Simulation summary

Calculations on CuTi2O5 (C2/c) with r²SCAN yield an average on-site harmonic force constant for copper of 170 N/m, an average on-site harmonic force constant for titanium of 357 N/m and an average on-site harmonic force constant for oxygen of 206 N/m.
Calculations on magnesium indium telluride (R$\bar{3}$m) with HSE06 yield a computed minimum direct energy gap of 0.99 eV, a computed band gap with SOC of 0.71 eV and a computed spin-orbit-corrected direct band-gap energy of 0.71 eV.
Calculations on Pd9 Te1 Zr2 (P4/mmm) with r²SCAN yield an average partial charge on zirconium by Bader partitioning of 1.82 e, an average partial charge on palladium by Bader partitioning of -0.42 e and an average partial charge on tellurium by Bader partitioning of 0.12 e.
Calculations on As1 Mg2 N3 (Cmc2$_{1}$) (using the Mg$_{2}$SbN$_{3}$ cell parameters) with GW (G0W0 from r²SCAN) yield a computed band gap of 3.59 eV.
Calculations on an Ag1 Rb1 S3 U1(010) slab (Cmcm) (Rb-terminated, with 2 S beneath) with r²SCAN+rVV10 yield a γ$_{surf}$ of 0.50 J/m^2.
With r²SCAN, we obtain for Hf3IrAl3Si2 (P-62m) a V$_{zz}$(Hf) of 10.8 ×10²¹ V/m², a modulus of the hafnium nuclear quadrupole coupling e²Qq/h of 881 MHz, a highest Hf NQR frequency of 188 MHz, a V$_{zz}$(Al) of -2.09 ×10²¹ V/m² and an Al quadrupolar asymmetry parameter η$_{Q}$ of 0.68.
Calculations on sodium silicide (C2/c) with r²SCAN + spin-orbit coupling yield a number density of carriers of each sign without doping at 900 K of 2.4e+16 cm⁻³.
Calculations on a Cu3 O19 Ta7(100) slab (P2$_{1}$/m) with r²SCAN+U yield a γ$_{surf}$ of 1.23 J/m^2.
With r²SCAN, we obtain for NdRhSi2 (Cmcm) a resistivity at 300 K with current parallel to a of 28 uOhm cm, a ρ$_{b}$(300 K) of 90 uOhm cm and a ρ (I ∥ c) at 300 K of 21 uOhm cm.
Calculations on Ac1 Br1 N1 (C2/m) with r²SCAN+rVV10 yield an energy above the hull (EAH) of 83 meV atom⁻¹, an atomisation energy per atom of 5.11 eV atom⁻¹, a theoretical density of 6.97 g/cm³ and a formation enthalpy with spin-orbit coupling of -1.730 eV atom⁻¹.
Calculations on Ta substituting for Zr in Hf6Zr2Mn (P-62m) (1 in 6) with LDA (remark: doubtful: it includes the strain energy of another functional's geometry) yield an energy of substitution of 0.26 eV.
With r²SCAN, we obtain for the O 1s core level of Zn2Mo3O8 (P63mc) (reference: IrO2, in space group 136) a VBM-referenced binding energy (BE) of 529.48 eV, a binding energy shift ΔE$_{B}$ of -0.52 eV, a core-level binding energy shift due to initial-state effects of -1.51 eV and a final-state contribution to the core-level shift of 0.99 eV.
Calculations on C12H16OSe2 (P-1) with r²SCAN+rVV10 yield an electron effective mass at 2° from the b axis of 0.86 m₀, an electron effective mass m* along a direction tilted 23° from the reciprocal axis a* of 11 m₀ and an electron mass 22° off the [10$\bar{1}$] direction of 17 m₀.
With LDA, we obtain for HfTiZnIn (P4mm) an enthalpy of formation of -0.23 eV atom⁻¹.
Calculations on Y4Ni3FeO12 (P-1) with r²SCAN+U yield a theoretical density of 5.98 g/cm³.
Calculations on a neutral interstitial carbon atom in Al12 Nb2 Ti1 W1 (Cmm2) (48-atom host supercell, chemical potentials taken from the elemental phases) with optB86b-vdW (remark: doubtful: it includes the strain energy of another functional's geometry) yield a defect formation energy of 1.36 eV.
With r²SCAN, we obtain for Fe3 In1 Rh4 (P4/mmm) an average partial charge on iron by Bader partitioning of 0.69 e, an average partial charge on rhodium by Bader partitioning of -0.67 e and an average partial charge on indium by Bader partitioning of 0.62 e.
Calculations on Hg3 S2 Te2 Zn1 (P3m1) with SCAN yield an enthalpy of formation of -0.24 eV atom⁻¹.
With r²SCAN+D4, we obtain for 2H-tantalum ditelluride (P6$_{3}$/mmc) a volume of 28.1 A^3/atom. In the lab, TaTe2 (C2/m) shows a volume of 26.32 Å³/atom (diffraction).
Calculations on chalcopyrite ZnSiP2 (I-42d) with MACE-MPA-0 (machine-learned potential) yield an enthalpy of formation of -0.33 eV atom⁻¹. When ZnSiP2 (I-42d) is measured, the formation enthalpy is -123.9 kJ/mol.
Calculations on lead zirconate (001) on monoclinic gallium oxide (100), coincidence cell 2 with r²SCAN+rVV10 yield a work of separation of 1.90 J/m^2, a closest atomic contact across the interface of 1.97 Å and an interface dipole Δ of -1.34 eV.
Calculations on Co1 Ga1 Sc1 (P$\bar{6}$2m) with r²SCAN + spin-orbit coupling yield an orbital moment per Sc atom (M ∥ c) of -0.003 Bohr magnetons and a local orbital moment on Sc for spin quantisation along the a axis of -0.003 Bohr magnetons.
With r²SCAN, we obtain for Ga6(BO3)5F3 (P63/m) a 4s-projected electron count per Ga site in the occupied bands of 0.5, an occupied Ga 4s band center relative to the valence band maximum of -6.12 eV, a 4p-projected electron count per Ga site in the occupied bands of 0.7, an occupied Ga 4p band center relative to the valence band maximum of -4.05 eV, a 2p-projected electron count per B site in the occupied bands of 1.0 and an occupied B 2p band center relative to the valence band maximum of -4.01 eV.
With r²SCAN, with independent particles, we obtain for H5 Mn8 (P$\bar{4}$m2) (gap: HSE06, wavelength: 365, period: 100, width: 30, height: 300) a film refractive index at 365 nm of 2.02 and an imaginary refractive index k of the film at 365 nm of 2.30.
Calculations on Bi1 O56 P7 Pb21 V6 (R3) with r²SCAN+rVV10 yield a volume of 14.4 A^3/atom.
Calculations on xenon (110) on zinc telluride (110) with r²SCAN+rVV10 yield a work of separation of 0.203 J/m^2, a closest atomic contact across the interface of 3.56 Å and an interface dipole Δ of -0.403 eV.
Calculations on NaZrPO5 (C2/c) (+2.4% biaxial strain in the (001) plane) with r²SCAN yield a lattice parameter along the a axis of 7.102 Å, a unit-cell edge length b of 8.949 Å, a c lattice constant of 7.436 Å, a theoretical density of 3.546 g/cm³, an average nearest-neighbor distance of 1.743 Å and a min. P–1NN distance of 1.543 Å.
Calculations on Al3 As1 Sb2 (Cmcm) (uniaxial [001] strain of +2.4%) with r²SCAN yield a lattice parameter along the a axis of 12.02 Å, a unit-cell edge length b of 6.874 Å, a c lattice constant of 6.353 Å, a theoretical density of 5.055 g/cm³, an average nearest-neighbor distance of 2.708 Å and a min. As–1NN distance of 2.611 Å.
With r²SCAN+U, we obtain for Cr1 F1 Li2 O2 (P$\bar{3}$m1) a CBM effective mass of 4.40 m₀.
Calculations on Ru2 Sn1 Y5 (I4/mcm) with r²SCAN yield a D(E$_{F}$) with spin-orbit interaction of 0.78 per eV per atom.
With r²SCAN, we obtain for Ti4C3P (R-3m) an imaginary part of the interband dielectric function at 0.5 eV of 9.7, an imaginary part of the interband dielectric function at 0.75 eV of 23, an imaginary part of the interband dielectric function at 1 eV of 30, an imaginary part of the interband dielectric function at 1.25 eV of 29, an imaginary part of the interband dielectric function at 1.5 eV of 25 and an imaginary part of the interband dielectric function at 2 eV of 17.
With r²SCAN, we obtain for In2 Ir1 Sc8 (Immm) a total spin magnetic moment with spin-orbit coupling of 3.90 μB per formula unit.